Computed values

Q: What does r2SCAN+rVV10 with independent particles and HSE06's gap, at long wavelengths give for As5Br4Ga5H5I (Pmn2_1)?
A: The static birefringence Δn (IPA) is 0.181 and the independent-particle refractive index in the long-wavelength limit is 2.30.

Q: What does r²SCAN give for RbTlGeO2S (P-1)?
A: The volume is 23.2 Å³ per atom.

Q: What does r2SCAN+rVV10 give for Y8Sb3Te4 (C2/m)?
A: The unscreened plasma frequency is 2.78 eV, the √⟨v_F²⟩ is 4.51 ×10⁵ m/s, the ρλ is 31.4 ×10⁻¹⁶ Ω m², the plasma frequency along the direction where it is lowest is 2.52 eV, the maximum plasma energy ħω_p is 3.04 eV and the ρ_0λ along the best axis is 26.7 ×10⁻¹⁶ Ω m².

Task: estimate the r2SCAN+rVV10 result for CsCl-type dysprosium antimonide.
Answer: dip position in the reflection spectrum 660 nm and reflectivity at the bottom of the spectral dip 25 %

Q: What does r²SCAN give for Ag7Te (silver telluride) (Fm-3m) (remark: metallic, and in good metals electrons carry most of the heat)?
A: The B/G ratio is 4.60, the longitudinal sound velocity is 3.38 km s⁻¹, the transverse sound velocity is 1.39 km s⁻¹, the Debye velocity is 1.57 km s⁻¹, the Debye temp. is 176 K and the theoretical minimum κ_L is 0.48 W/(m K).

Task: estimate the r2SCAN-L result for Zr3SSe3Te2 (P3m1).
Answer: density of states within about 0.2 eV of the Fermi energy 0.194 states/eV per atom

Q: What does r2SCAN+rVV10 with HSE06 band edges give for a Te vacancy in Sb2SnTe4 (R-3m) (site 6c at 0 0 0.13, in the growth that favours it most) (remark: further charges may be stable)?
A: The defect formation energy at the valence band maximum (q = +2) is 1.21 eV, the defect formation energy at the valence band maximum (q = +1) is 1.52 eV and the defect formation energy at the valence band maximum (q = 0) is 1.68 eV.

Task: estimate the r2SCAN+rVV10 result for Hg4BeTe5 (mercury beryllium telluride) (I-4).
Answer: net magnetic moment μ 0.00 μ_B/atom

Task: estimate the r²SCAN result for tetragonal AsCu3S4 (at 300 K).
Answer: median mean free path of heat-carrying phonons 86 nm, median v_g of heat-carrying phonons 2.6 km s⁻¹ and median relaxation time of heat-carrying phonons 31 ps

Q: What does DD-RSH-CAM give for an Ag vacancy in kesterite Ag2GeS4Zn (site 2c at 0 0.5 0.25) (remark: further charges may be stable)?
A: The transition level ε(+/-) measured from the VBM is 0.37 eV and the transition level ε(+/-) measured down from the CBM is 2.31 eV.

Q: What does GGA-PBEsol give for fergusonite lutetium tantalate (C2/c) (-1% uniaxial strain along [001])?
A: The computed energy band gap is 3.99 eV.

Q: What does r2SCAN+rVV10 with dielectric-dependent hybrid r2SCAN band edges give for ZnSe(100)/GaP(100), coincidence cell 2 (remark: this method missed its lab check)?
A: The conduction band offset E_c(ZnSe) − E_c(GaP) is 0.13 eV.

Q: What does r²SCAN give for intermetallic Ba2Mg2Ag (C2/c)?
A: The spontaneous magnetization is 0.045 T and the spin polarization at the Fermi level is 9 %.

Experimentally, Ta4Pd3Te16 (C2/m) has a Debye temperature of 148.8 K (calorimetric, T³ term of the low-temperature heat capacity).
Q: What does r2SCAN+rVV10 give for Ta4Pd3Te16 (tantalum palladium telluride) (C2/m) (remark: metallic, and in good metals electrons carry most of the heat)?
A: The B/G ratio is 1.91, the longitudinal sound velocity is 2.76 km s⁻¹, the transverse sound velocity is 1.53 km s⁻¹, the Debye velocity is 1.71 km s⁻¹, the Debye temp. is 169 K and the theoretical minimum κ_L is 0.36 W/(m K).

Task: estimate the r2SCAN+rVV10 result for rhombohedral LaAlO3(01-12)/Sr2TiO4(001).
Answer: shortest interatomic distance across the interface 2.35 Å

Task: estimate the r2SCAN+rVV10 with HSE06 band edges result for a vertical BiITe/In2Se3-up heterostructure of monolayers.
Answer: conduction band offset E_c(BiITe) − E_c(In2Se3-up) 0.653 eV